Calculated properties

Compound, Space group, Case, lab value, Theory, Remark, Result
double perovskite Sr2CuOsO6, -, -, -, r2SCAN+U, -, electronic density of states at the Fermi level N(EF) 0.42 per eV per atom
La2CuTiO6, P2_1/c, -, -, r2SCAN, -, ∂Eg/∂p -12.7 meV/GPa; calculated bandgap volume deformation potential αV 1.91 eV; calculated V(∂Eg^dir/∂V) 1.83 eV; slope of ln(magnetic moment) vs. ln(volume) 0.05; bulk modulus 151 GPa
NaAgSnS3, Cc, "gap: G0W0, wavelength: 193, period: 100, width: 30, height: 150", -, "r2SCAN with the gap of G0W0@r2SCAN, with independent particles", -, optical constant n of the film at a wavelength of 193 nm 2.29; film k at 193 nm 1.13
Hf2MnGa2, C2/m, -, -, r2SCAN + SOC, -, m_orb(Mn) for M ∥ [302] -0.017 μ_B; orbital moment μL of Mn for b-axis magnetisation -0.017 μ_B
ZnGaAl, I4mm, -, -, r2SCAN, -, real dielectric function ε1(633 nm) -49; imaginary relative permittivity (2nk) at 633 nm 35
Ba2Mg4In3Ga, P-4m2, -, -, r2SCAN, -, wavelength of the reflectance dip 740 nm; reflectance at the dip minimum 46 %
Ca3Au4Ge4, Immm, -, -, r2SCAN, -, Ca-3d N(EF) per eV per Ca atom 0.33; Au-5d N(EF) per eV per Au atom 0.13; Ge-4s N(EF) per eV per Ge atom 0.039; Ge-4p N(EF) per eV per Ge atom 0.57
NbRu3Co2, P-6m2, -, -, r2SCAN, -, magnetic moment 0.7 μ_B/atom
CdSnF6, R-3, mobile holes (h⁺), -, HSE06 + SOC, -, thermopower S with 1e+18 carriers/cm³ at 600 K 838 μV K⁻¹; thermopower S with 1e+19 carriers/cm³ at 600 K 639 μV K⁻¹; thermopower S with 1e+20 carriers/cm³ at 600 K 441 μV K⁻¹; thermopower S with 1e+21 carriers/cm³ at 600 K 244 μV K⁻¹
SrGaSiH, P3m1, -, volume 19.00 Å³/atom (diffraction), PBEsol+D3, -, mean atomic volume 18 Å³/atom
Ag2InGa2, C2/m, -, -, r2SCAN, -, Ag-4d N(EF) per eV per Ag atom 0.053; In-5s N(EF) per eV per In atom 0.12; In-5p N(EF) per eV per In atom 0.33; Ga-4s N(EF) per eV per Ga atom 0.077; Ga-4p N(EF) per eV per Ga atom 0.35
MgZnSe2, I-42d, -, -, r2SCAN, -, magnetic moment 0.0 μ_B/atom
AuGaAl, P4/nmm, -, -, r2SCAN, -, electronic density of states at the Fermi level N(EF) 0.31 per eV per atom
half-Heusler NiZnSb, -, Zr at infinite dilution, -, r2SCAN, it replaces Zn, solution energy at the solubility limit 0.41 eV; solute relaxation volume 9.5 Å³ per solute atom
Ge2N2O, Cmc21, +1.6% biaxial strain in the (001) plane, "Ge2N2O (phase not stated): refractive index 1.8 (film, GeO2 layer nitrided by long ammonia anneal)", r2SCAN, -, lowest ω_opt(Γ) (< 0 if imaginary) 144.9 cm⁻¹; mean electronic dielectric constant ε∞ 3.831; polarization-averaged long-wavelength refractive index 1.957
ScHf2P, Cmcm, -, -, r2SCAN, "metallic, and in good metals electrons carry most of the heat", "bulk/shear modulus ratio 1.78; longitudinal wave speed cL 4.73 km s⁻¹; shear wave velocity 2.68 km s⁻¹; mean acoustic wave velocity 2.98 km s⁻¹; characteristic Debye temperature Θ 329 K; κL,min 0.77 W/mK"